Computed values

## Cl6 Hg1 Na1 Np1 [No. 149]
r²SCAN+rVV10 results
cell volume per atom: 28.0 Å^3/atom

## Al7 Ca1 [No. 225]
r2SCAN results
shear modulus: 49.6 GPa
Young's modulus of elasticity: 121 GPa
Poisson coefficient: 0.22
calculated density: 2.66 g/cc
bulk modulus −V(∂P/∂V): 71.6 GPa
universal anisotropy index A^U: 0.14

## La2 O5 Si1 [No. 14], T = 300 K
r2SCAN results
κ_ph ∥ a: 3.0 W/(m K)
κ_L,b: 2.6 W/(m K)
κ_ph ∥ c: 3.4 W/(m K)

## Cu1 Ga2 Ni1 [No. 119]
HSE06 results
C13: 96.51 GPa
C33: 197.0 GPa
C44: 48.51 GPa
Poisson's ratio (Voigt–Reuss–Hill average): 0.362
longitudinal sound speed in the polycrystalline material: 4.693 km s⁻¹
polycrystalline transverse sound velocity: 2.183 km s⁻¹

## In1 La3 Se6 [No. 36]
r²SCAN+rVV10 shifted to the HSE06 gap results
refractive index in the long-wavelength limit: 2.58
ion-clamped dielectric constant: 6.65
n at 589 nm: 2.80
optical birefringence (λ → ∞): 0.083
birefringence at 589 nm: 0.108
direct-transition absorption onset at α = 1 × 10⁴ cm⁻¹: 2.73 eV

## Cu3 O8 P2 [No. 146]
r²SCAN+U results
largest sphere-integrated spin magnetisation: 0.72 Bohr magnetons
experiment: Cu3 O8 P2 (P-1): ordered moment 0.68 μB (for Cu)

## Cr1 S6 V2 [No. 13]
r²SCAN+rVV10 results
m*_DOS,h: 1.8 m_0
effective valence band density of states (300 K): 5.9e+19 cm^-3
splitting between the top valence band and the next same-spin band: 0.14 eV

## Bi1 Cu1 S4 Sn1 [No. 74], positive charge carriers (holes)
r²SCAN + SOC results
remark: The undoped crystal's own electrons and holes change the coefficient by 10 μV/K or more up to 10²⁰ per cm³ at 300 K, up to 10²⁰ at 600 K and up to 10²¹ at 900 K, and the second set's often at heavier doping and lower temperature too. Those values, of which some even have their sign reversed, hang on the overlap, and on giving electrons and holes the same relaxation time. r2SCAN can close a real gap. HSE06 gives these bands a gap of 0.29 eV
thermopower at 300 K for a doping level of 1e+18 cm⁻³: -6 μV K⁻¹
thermopower at 300 K for a doping level of 1e+19 cm⁻³: 14 μV K⁻¹
thermopower at 300 K for a doping level of 1e+20 cm⁻³: 132 μV K⁻¹
thermopower at 300 K for a doping level of 1e+21 cm⁻³: 71 μV K⁻¹

## Sn1 Ti2 [No. 194]
HSE06 results
cell volume per atom: 17.9 Å^3/atom
experiment: volume 17.81 Å³/atom (diffraction)

## CrTeBr [P3m1]
r²SCAN + SOC results
Br orbital moment for magnetization along the c axis: 0.002 Bohr magnetons
orbital moment of Br for a-axis magnetisation: 0.002 Bohr magnetons

## a-Se₀.₈₁Ga₀.₁₉
r²SCAN+rVV10 results
remark: a learned potential made the glass; this method failed its lab check; its conductivities tend to be low
Allen–Feldman thermal conductivity κ_AF at T = 100 K: 0.135 W/(m K)
Allen–Feldman thermal conductivity κ_AF at T = 150 K: 0.143 W/(m K)
Allen–Feldman thermal conductivity κ_AF at T = 200 K: 0.146 W/(m K)
Allen–Feldman thermal conductivity κ_AF at T = 250 K: 0.148 W/(m K)
Allen–Feldman thermal conductivity κ_AF at T = 400 K: 0.150 W/(m K)
Allen–Feldman thermal conductivity κ_AF at T = 500 K: 0.151 W/(m K)

## As1 Ba1 Ca1 Mg1 P1 [No. 36]
r²SCAN+rVV10 results
Bader partial charge averaged over Ba sites: 1.34 e
Bader partial charge averaged over Ca sites: 1.40 e
Bader partial charge averaged over Mg sites: 1.57 e
Bader partial charge averaged over As sites: -2.14 e
Bader partial charge averaged over P sites: -2.16 e

## Au5 Mg1 Pd6 [No. 71]
r2SCAN results
cell volume per atom: 16.1 Å^3/atom

## CuScZrS4 [Imma], electrons
r²SCAN + SOC results
remark: The undoped crystal's own electrons and holes change the coefficient by 10 μV/K or more up to 10¹⁸ per cm³ at 300 K, up to 10¹⁹ at 600 K and up to 10²⁰ at 900 K, and the second set's often at heavier doping and lower temperature too. Those values hang on the gap, and on giving electrons and holes the same relaxation time. r2SCAN usually makes a gap too narrow. HSE06 gives these bands a gap of 0.74 eV
thermopower at 600 K for a doping level of 1e+18 cm⁻³: -31 μV K⁻¹
thermopower at 600 K for a doping level of 1e+19 cm⁻³: -92 μV K⁻¹
thermopower at 600 K for a doping level of 1e+20 cm⁻³: -90 μV K⁻¹

## ScAuAl4Ge2 [R-3m], (10-11) surface, ending in half a plane of Sc over Al
r2SCAN results
surface energy γ: 1.13 J/m^2

## O12 Se1 Tl6 [No. 148]
r2SCAN results
average Bader volume per Tl atom: 15.7 Å^3
average Bader volume per Se atom: 6.7 Å^3
average Bader volume per O atom: 12.6 Å^3

## N2 Si1 Zn1 [No. 26], point defect Agᵢ
the study of a defect (r²SCAN, against HSE06's band edges, with one trapped carrier's self-interaction removed) results
defect formation energy (DFE) with E_F at the center of the band gap, under defect-favoring growth conditions: 6.76 eV
formation energy of interstitial Ag at mid-gap, referenced to elemental Ag: 6.57 eV

## Ag2 Ca1 F6 Pd1 [No. 12], electron carriers
HSE06 + SOC results
remark: The electrons are so heavy that they may hop rather than move in bands, which the calculation assumes
thermopower at 300 K for a doping level of 1e+18 cm⁻³: -812 μV K⁻¹
thermopower at 300 K for a doping level of 1e+19 cm⁻³: -614 μV K⁻¹
thermopower at 300 K for a doping level of 1e+20 cm⁻³: -415 μV K⁻¹
thermopower at 300 K for a doping level of 1e+21 cm⁻³: -214 μV K⁻¹

## Mo1 Ni2 [No. 191]
PET-OMat-S (machine-learned potential) results
E_f: -0.06 eV atom⁻¹

## Co1 Cr1 Pd6 [No. 123]
r²SCAN+SOC results
remark: not the ground state
magnetization M: 0.79 Bohr magnetons per atom

## Nb2 O13 Se4 [No. 7], point defect Oᵢ
r²SCAN with HSE06 band edges results
remark: further charges may be stable
trap level E_t − E_v (0/2-): 2.15 eV
trap depth E_c − E_t (0/2-): 1.56 eV

## Mg1 O4 W1 [No. 13], positive charge carriers (holes)
r²SCAN + SOC results
thermopower at 600 K for a doping level of 1e+18 cm⁻³: 755 μV K⁻¹
thermopower at 600 K for a doping level of 1e+19 cm⁻³: 557 μV K⁻¹
thermopower at 600 K for a doping level of 1e+20 cm⁻³: 363 μV K⁻¹
thermopower at 600 K for a doping level of 1e+21 cm⁻³: 191 μV K⁻¹

## Br2 Cl4 K2 Np1 [No. 139]
r²SCAN+U results
K 3p orbital occupancy per atom: 6.0
occupied K 3p band center relative to the valence band maximum: -12.48 eV
Np 6d orbital occupancy per atom: 2.3
Np 5f orbital occupancy per atom: 3.8
occupied Np 5f band center relative to the valence band maximum: -0.68 eV
Br 4p orbital occupancy per atom: 5.4

## Dy1 Zn2 [No. 74]
r2SCAN results
hyperbolic bandwidth: 0.00 eV
⟨ε_2^inter⟩ (800–2500 nm): 38

## Co1 Nb1 P1 [No. 62]
r2SCAN results
pressure shift rate of the highest-frequency vibrational mode: 2.6 cm-1/GPa
Gruneisen parameter of the highest phonon mode: 1.54
lowest Grüneisen parameter among modes from 50 cm-1 upward: 1.1
K: 246 GPa

## C11H17ClPd [P-1]
r²SCAN+rVV10 results
average Bader volume per Pd atom: 19.0 Å^3
average Bader volume per C atom: 8.3 Å^3
average Bader volume per H atom: 6.5 Å^3
average Bader volume per Cl atom: 27.9 Å^3

## ordered MgGeAs₁.₅P₀.₅ [No. 5]
r2SCAN results
remark: signs depend on the cell's orientation
second-harmonic generation coefficient d16: -84.6 pm/V
second-harmonic generation coefficient d23: 81.3 pm/V
second-harmonic generation coefficient d14: 64.2 pm/V
second-harmonic generation coefficient d22: 4.13 pm/V

## Au6 Sr1 Zn3 [No. 14]
r2SCAN results
average Bader volume per Sr atom: 17.7 Å^3
average Bader volume per Au atom: 22.1 Å^3
average Bader volume per Zn atom: 12.9 Å^3

## GeSb4S7 [P21/m], (001) surface, ending in S over Ge, from the bulk band edges
r²SCAN+rVV10 results
E_vac − E_CBM: 4.40 eV

## Mo1 Rh2 [No. 62]
r2SCAN results
K_0: 291 GPa

## CuBS2 [P21]
PBEsol+D3 results
calculated electronic band gap: 1.19 eV
experiment: CuBS2 (I-42d): optical gap 3.61 eV (at an unstated temperature, by diffuse reflectance, on a powder)

## C₁₂H₁₀Cd₂N₁₆ [No. 2]
HSE06 results
calculated electronic band gap of a single layer: 2.37 eV